Computed values

According to r2SCAN+rVV10, monoclinic zirconium telluride Zr2Te (C2/m) has an unscreened free-electron (Drude) plasma energy of 2.03 eV, a minimum Drude plasma frequency over polarization directions of 1.40 eV, a lowest bulk plasmon energy of 17.74 eV, an absorptance averaged over the solar spectrum in the opaque limit of 51 %, a daylight transmittance of a 10 nm film of 32 % and a width of the energy range where the principal components of Re ε differ in sign of 0.00 eV. At the r²SCAN level, monoclinic LaMg3Pd intermetallic (P2_1/m) shows an unscreened free-electron (Drude) plasma energy of 3.45 eV, a minimum Drude plasma frequency over polarization directions of 3.07 eV, a lowest bulk plasmon energy of 9.85 eV, a plasmonic FOM (−Re ε/Im ε) at 633 nm of 0.75, an absorptance averaged over the solar spectrum in the opaque limit of 33 % and a daylight transmittance of a 10 nm film of 29 %. According to r²SCAN, the Mössbauer hyperfine parameters of 193Ir in hexagonal Mg6IrIn2 intermetallic (P-62m) has an Ir isomer shift δ (vs. Ir metal) of 0.02 mm/s. At the r²SCAN level, orthorhombic barium rhodium arsenide BaRh5As2 (Immm) shows an absorption cross section per particle volume (C_abs/V) for a small sphere immersed in water, 400 to 700 nm of 16 μm²/μm³ and an absorption cross section per particle volume (C_abs/V) for a small sphere immersed in water, 700 to 1350 nm of 4.3 μm²/μm³. At the r2SCAN+rVV10 and r2SCAN level, AgAlSnSe4 (I-4) shows an electron–LO-phonon coupling constant α_e of 0.424, a binding energy of the electron polaron of 11 meV, an electron polaron mass of 0.21 m0, a hole polaron coupling constant (Froehlich alpha) of 0.761, a binding energy of the hole polaron of 19 meV and a hole-polaron mass m_pol of 0.83 m0. At the LDA level, triclinic BeZnIBr3 (P1) shows a m_e* of 0.55 m0. According to r²SCAN, tetragonal barium rhodium iridium antimonide Ba2Rh3IrSb4 (P-4m2) has a worst-axis ρ_0λ of 67.4 ×10⁻¹⁶ Ω m². At the r2SCAN+rVV10 with HSE06 band edges level, BaSiO3(001) covered by Pt(100) (remark: this method failed a lab check: a barrier's change between two metals on one substrate) shows an electron Schottky barrier of 3.31 eV and a hole Schottky barrier of 3.15 eV. According to r²SCAN, hexagonal scandium magnesium germanide ScMgGe (P-62m) has an unscreened free-electron (Drude) plasma energy of 1.64 eV, a minimum Drude plasma frequency over polarization directions of 1.49 eV, a lowest bulk plasmon energy of 14.82 eV, an absorptance averaged over the solar spectrum in the opaque limit of 52 %, a daylight transmittance of a 10 nm film of 19 % and a width of the energy range where the principal components of Re ε differ in sign of 0.00 eV. According to r2SCAN+rVV10, a film of CaZnF4(001) on GeAsSe(001) has an interfacial work of separation of 0.361 J m⁻², a minimum interfacial distance of 3.02 Å and an interface dipole of 0.622 eV. According to r²SCAN, tetragonal LaPd2ZnGa intermetallic (I-4m2) has a n(La 5d) per atom summed over filled states of 2.0, an occupied La 5d band center relative to the Fermi level of -2.41 eV, a n(La 4f) per atom summed over filled states of 0.2, an occupied La 4f band center relative to the Fermi level of -1.86 eV, a n(Pd 4d) per atom summed over filled states of 9.3 and an occupied Pd 4d band center relative to the Fermi level of -3.40 eV. According to a hybrid's calculation of manganese's light (HSE06 ΔSCF on r2SCAN+U's structure, scaled to measurement), Zn5SbO7F (P213) (ion: Mn2+) has a photon energy of Mn(II) emission of 2.45 eV. According to PBEsol, orthorhombic distrontium copper trioxide (Immm) (under biaxial strain of +2% in the (010) plane) has a softest optical mode frequency at q = 0 (negative if unstable) of 113.9 cm-1. According to PBEsol, trigonal Al4PAsSb2 (P3m1) has a bulk modulus of 63 GPa. At the PBEsol level, Ge substituting for Si (site 2 of 3) in Ca2Pt3PdSi4 (C222) (1 in 12) shows a DOS within ~0.4 eV of E_F of 0.448 states/eV per atom. At the r²SCAN level, monoclinic lead actinium magnesium oxide PbAc2MgO6 (P2_1/c) shows a conduction-band density-of-states effective mass of 0.53 m0, a N_c at 300 K of 9.8e+18 cm^-3, a ΔE to next CB of 1.02 eV, a m_h* of 1.5 m0, a density-of-states mass m_d* for holes of 1.4 m0 and a valence-band effective DOS at 300 K of 4.2e+19 cm^-3. At the r2SCAN+U level, Ruddlesden-Popper Ca4Mn3O10 shows an energy above the ground-state hull of 7 meV per atom and a calculated density of 4.37 g/cm³. At the r²SCAN level, rhombohedral silver cobalt sulfide AgCoS2 (R3m) (remark: has imaginary modes) shows a min. phonon freq. (imag. as negative) of -20 cm-1, a phonon cutoff frequency of 399 cm-1 and a highest zone-center longitudinal optical phonon frequency of 399 cm-1. According to r²SCAN, orthorhombic yttrium platinum germanide YPtGe2 (Cmcm) has a stiffness matrix element C11 of 134 GPa, a stiffness matrix element C12 of 101 GPa, a stiffness matrix element C13 of 76.3 GPa, a stiffness matrix element C22 of 168 GPa, a stiffness matrix element C23 of 123 GPa and a stiffness matrix element C33 of 156 GPa. According to r²SCAN, tetragonal BaLaAg2 intermetallic (P4/mmm) has a n(Ag 4d) per atom summed over filled states of 9.8 and an occupied Ag 4d band center relative to the Fermi level of -5.02 eV. At the r2SCAN+U level, HgPuRuO6 (C2/c) shows a magnitude of the Pu spin magnetic moment with spin-orbit coupling of 2.60 μB and a magnitude of the Ru spin magnetic moment with spin-orbit coupling of 1.40 μB. According to r2SCAN+rVV10, (Zr0.51Ti0.49)O2 glass (remark: a learned potential made the glass; this method failed its lab check; its conductivities tend to be low) has a vibrational thermal conductivity at 100 K in the Allen–Feldman model of 0.498 W/(m K), a vibrational thermal conductivity at 150 K in the Allen–Feldman model of 0.730 W/(m K), a vibrational thermal conductivity at 200 K in the Allen–Feldman model of 0.901 W/(m K), a vibrational thermal conductivity at 250 K in the Allen–Feldman model of 1.02 W/(m K), a vibrational thermal conductivity at 400 K in the Allen–Feldman model of 1.22 W/(m K) and a vibrational thermal conductivity at 500 K in the Allen–Feldman model of 1.28 W/(m K). At the HSE06 level, cubic Nb2CrCu intermetallic (Fm-3m) shows a calculated E_g of 0.0 eV. At the r2SCAN with spin–orbit coupling level, free holes in monoclinic gallium aluminum nitride GaAl2N3 (Cm) shows a maximum power factor per unit relaxation time (PF/τ) at 300 K of 16 ×10¹⁰ W/(m K² s), a maximum power factor per unit relaxation time (PF/τ) at 600 K of 40 ×10¹⁰ W/(m K² s) and a maximum power factor per unit relaxation time (PF/τ) at 900 K of 58 ×10¹⁰ W/(m K² s).